Calculated properties

Task: estimate the r2SCAN meta-GGA result for GaAl2Sb3 (Pmn21).
Answer: unit-cell edge length a 4.362 Å, unit cell dimension b 13.09 Å, c-axis lattice parameter 6.152 Å, crystal density 4.625 g/cm³ and mean nearest-neighbor separation 2.664 Å

Q: What does r2SCAN meta-GGA give for Ca2PdNbO6 (P21/m)?
A: The Bader volume averaged over Ca sites is 11.4 Å³, the Bader volume averaged over Pd sites is 12.6 Å³, the Bader volume averaged over Nb sites is 8.8 Å³ and the Bader volume averaged over O sites is 12.8 Å³.

Q: What does r2SCAN meta-GGA give for Y15CrAu16 (Fm-3m)?
A: The crystal density is 10.36 g/cm³, the energy relative to competing phases is 64 meV/atom, the cohesive energy is 4.61 eV/atom and the total density of states (TDOS) at EF is 0.59 per eV per atom.

Q: What does HSE06 with spin-orbit coupling where it matters, averaged at 300 K, over all directions give for NaSbSe2 (C2/c) (carriers: both)?
A: The average hole effective mass (HSE06) is 0.28 m_0.

Task: estimate the HSE06 hybrid DFT result for erbium arsenide (Fm-3m).
Answer: 300 K intrinsic carrier concentration 2.7e+20 cm⁻³, 600 K intrinsic carrier concentration 2.9e+20 cm⁻³ and 900 K intrinsic carrier concentration 3.1e+20 cm⁻³

Task: estimate the r2SCAN meta-GGA result for HfRhIn (P-62m).
Answer: shear modulus 43.3 GPa, modulus of elasticity 119 GPa, Poisson coefficient 0.37, crystal density 11.9 g/cm³ and bulk modulus 150 GPa

Q: What does r2SCAN meta-GGA give for ordered RhSn0.75Ge0.25 (Pm)?
A: The optical absorption per unit volume of a small spherical particle in water between 400 and 700 nm is 17 μm²/μm³ and the optical absorption per unit volume of a small spherical particle in water between 700 and 1350 nm is 4.5 μm²/μm³.

Q: What does r2SCAN meta-GGA give for ZrW2Mo2C5 (P3m1) (on the lattice of TaW2Mo2C5)?
A: The intrinsic resistivity at 300 K is 27 μΩ·cm.

Task: estimate the AM05 result for rock-salt europium(II) telluride.
Answer: modulus of elasticity in shear (isotropic) 25.7 GPa, polycrystalline Young's modulus E 62.5 GPa, ν_iso 0.218, elastic constant C11 103 GPa, elastic constant C12 3.7 GPa and elastic constant C13 3.7 GPa
Experimentally, EuTe (Fm-3m) has a C11 of 93.6 GPa (77.6 K) and a C12 of 6.7 GPa (single crystal, 77.6 K, ultrasonic velocities).

Task: estimate the r2SCAN meta-GGA result for LiCa3OsO6 (R-3c).
Answer: Li root mean square displacement (1D RMSD) at 0 K 0.099 Å, Ca root mean square displacement (1D RMSD) at 0 K 0.047 Å, Os root mean square displacement (1D RMSD) at 0 K 0.026 Å and O root mean square displacement (1D RMSD) at 0 K 0.060 Å

Task: estimate the r2SCAN meta-GGA result for Y2HfCo2 (Immm).
Answer: largest local spin moment inside an integration sphere 0.82 μ_B

Task: estimate the r2SCAN meta-GGA result for Cu6ZnSi (P-6m2).
Answer: bulk modulus B 159 GPa

Q: What does r2SCAN+rVV10 give for Tl2RuCl6 (I4/mmm)?
A: The in-plane (ab) electron effective mass is 5.3 m_0 and the electron mass parallel to the c-axis is 6.2 m_0.

Task: estimate the DFT (PBEsol) result for Ta3NbCo8Ga4 (Pm-3m) (spins alternating (001) planes).
Answer: maximum spin magnetic moment on a single atom 0.000 μ_B

Task: estimate the r2SCAN with spin–orbit coupling result for MnAgZn2 (Fm-3m).
Answer: spin magnetization 0.77 T

Task: estimate the MACE-MPA-0 (machine-learned potential) result for Hf2ZrNi4Sb4 (I-42m).
Answer: lowest q = 0 optical phonon frequency ν_opt (minus sign if imaginary) 85.31 cm^-1